Computed values

* orthorhombic indium vanadium molybdenum fluoride InVMoF6(110) [Ima2]: r2SCAN meta-GGA E_surf 0.55 J/m²
* V2CrRh [P4/mmm]: r2SCAN+SOC magnetization due to electron spin 0.23 T
* hexagonal intermetallic Y6FeGa2 [P-62m]: r2SCAN meta-GGA heat of formation -0.29 eV per atom
* CaPdAuGa2, (100) film, about 8 Å thick (on the ordered crystal's own axes), with Cu for the outermost Au: HSE06 hybrid DFT E_vac − EF 3.61 eV
* In3Te2S2 [C2/m]: DFT (PBEsol) density ρ 6.093 g cm⁻³, average nearest-neighbor distance ⟨dNN⟩ 2.727 Å, unit-cell parameter a 13.06 Å, b lattice parameter 3.978 Å, c-axis length 7.017 Å, lattice angle β of the conventional cell 97.05 °
* monoclinic ordered ZnSnAs0.5P1.5 [C2], oxygen substitutional on arsenic (O_As): HSE06 hybrid DFT (+/−) level relative to the valence band maximum 0.87 eV, (+/−) level's depth below the conduction band minimum 0.52 eV
* Tl4Pm3BiS8 [R-3m]: r2SCAN+rVV10 (remark: 4f levels left out) energy above the convex hull 0.0 meV per atom, density ρ 6.57 g cm⁻³, heat of formation with spin-orbit effects included -1.345 eV per atom
* triclinic ordered Hf0.25Zr0.75O2 [P-1]: GW (G0W0 from r2SCAN) computed minimum vertical gap between the valence and conduction bands 5.75 eV, spectral weight of the quasiparticle peak at the VBM 0.77, CBM quasiparticle weight Z 0.82, computed SOC-corrected band gap 5.69 eV, computed lowest direct bandgap including spin-orbit interaction 5.75 eV
* monoclinic rubidium plutonium tin selenide Rb2PuSnSe4 [P2/m]: r2SCAN+rVV10 average volume of rubidium atoms by Bader partitioning 28.7 Å^3, average volume of plutonium atoms by Bader partitioning 21.0 Å^3, average volume of tin atoms by Bader partitioning 23.1 Å^3, average volume of selenium atoms by Bader partitioning 37.0 Å^3
* Y2ZnAl [P4/mmm], neutral H interstitial, 32-atom cell: SOGGA density of states within about 0.4 eV of the Fermi energy 0.608 states/eV per atom
* Pm-3m HoTl(110) on Pca21 ZrO2(110): r2SCAN+rVV10 with HSE06 band edges (remark: this method failed a lab check: a barrier's change between two metals on one substrate; 4f levels left out) electron injection barrier 0.90 eV, hole injection barrier 4.60 eV
* hexagonal intermetallic Ba2Pt7In12 [P-6]: r2SCAN meta-GGA average volume of barium atoms by Bader partitioning 25.8 Å^3, average volume of platinum atoms by Bader partitioning 26.1 Å^3, average volume of indium atoms by Bader partitioning 19.3 Å^3
* trigonal palladium platinum zinc telluride PdPtZnTe6 [P312]: MACE-MPA-0 (machine-learned potential) (remark: without LO-TO splitting) maximum zone-center phonon frequency (no LO-TO splitting) 155 cm^-1
* monoclinic ordered Si0.5Ge0.5S2 [P21]: DFT-LDA (remark: doubtful: it includes the strain energy of another functional's geometry) formation energy referenced to the P21/c phases of SiS2 and GeS2 0.084 meV per atom
* monoclinic K1 O8 P2 W1 [P21/c]: r2SCAN+U θCW -0.23 K
* monoclinic C8H18Cl4N2O4Pt [P21/c]: r2SCAN+rVV10 mean Bader effective charge QB of N -1.08 e, mean Bader effective charge QB of H 0.24 e, mean Bader effective charge QB of Pt 0.57 e, mean Bader effective charge QB of C 0.55 e, mean Bader effective charge QB of O -1.24 e, mean Bader effective charge QB of Cl -0.54 e
* HgZn3Te4 [Pmn21]: r2SCAN+rVV10 linear pressure coefficient of Eg 80.6 meV/GPa, computed bandgap volume deformation potential αV -4.01 eV, computed aV (lowest direct gap) -4.01 eV, B 49.7 GPa
* trigonal vanadium tin oxide V2SnO6 [P-31m]: r2SCAN meta-GGA unit-cell parameter a 4.886 Å, c-axis length 4.519 Å
* bilayer with MoSeTe on top of PtTeSe: r2SCAN+rVV10 with HSE06 band edges (remark: this method failed a lab check: barrier for holes) valence-band offset (PtTeSe minus MoSeTe) -0.430 eV
* tetragonal As1 H1 Pa1 Ru1 [P4/nmm]: r2SCAN meta-GGA modulus of the arsenic nuclear quadrupole coupling e²Qq/h 15.5 MHz, highest ν_NQR(As) 7.75 MHz, main component Vzz of the EFG tensor at H -0.07 ×10²¹ V/m², quadrupole asymmetry parameter for hydrogen 0.00, modulus of the hydrogen nuclear quadrupole coupling e²Qq/h 0.0050 MHz, highest ν_NQR(H) 0.0038 MHz
* YSc3O6 [Ia-3]: HSE06 hybrid DFT computed band gap Eg 5.41 eV
* DyNi2Ga3 [P6/mmm]: r2SCAN meta-GGA elastic modulus c11 199 GPa, elastic modulus c12 92.5 GPa, elastic modulus c13 78.7 GPa, elastic modulus c33 244 GPa, elastic modulus c44 61.1 GPa
* rhombohedral thallium niobium vanadium chloride Tl2Nb6VCl18 [R-3]: r2SCAN+U main component Vzz of the EFG tensor at V -0.147 ×10²¹ V/m², quadrupole asymmetry parameter for vanadium 0.00, modulus of the vanadium nuclear quadrupole coupling e²Qq/h 0.185 MHz, highest ν_NQR(V) 0.040 MHz
* monoclinic magnesium vanadium iodide MgV2I6 [C2/m]: rVV10 (remark: doubtful) hole effective mass mh* harmonically averaged over directions 3.119 m0
* Zr2IrPt [Amm2]: r2SCAN meta-GGA DOS at EF with SOC 0.71 per eV per atom, cohesive energy per atom with spin-orbit coupling (SOC) 6.75 eV per atom
* orthorhombic intermetallic ScCuAl4 [Cmcm]: r2SCAN meta-GGA worst-axis resistivity scaling figure of merit ρ0 × λ 22.7 ×10⁻¹⁶ Ω m²
* orthorhombic Cl2 O2 W1 [Pmc21]: HSE06 hybrid DFT computed band gap Eg 3.22 eV; vs expt.: Cl2 O2 W1 (Cc): band gap 2.8 eV (UV-vis diffuse reflectance)
* Ni4IrCu3 [P2/c]: r2SCAN meta-GGA computed band gap Eg 0.00 eV
* cubic titanium tantalum nitride Ti3TaN [Pm-3m], j: 0.0, double counting: fixed, bands: pbesol, kelvin: 600: PBEsol+DMFT at 600 K with J = 0 eV and a fixed double counting magnetic-ion contribution to the states at the poorer edge of the DMFT gap (0 if there is no gap or a wide band sets it) 0.00 %
* orthorhombic indium aluminum phosphide InAl2P3 [Cmc21]: r2SCAN meta-GGA compression modulus 83 GPa
* monoclinic Bi1 C2 O3 [C2/m], -2.4% (100) biaxial strain, out-of-plane dimension fixed: r2SCAN+D3(BJ) (remark: without LO-TO splitting) maximum zone-center phonon frequency (no LO-TO splitting) 1840 cm^-1
* Cs3LaF7 [Cm]: r2SCAN meta-GGA computed band gap Eg 0.73 eV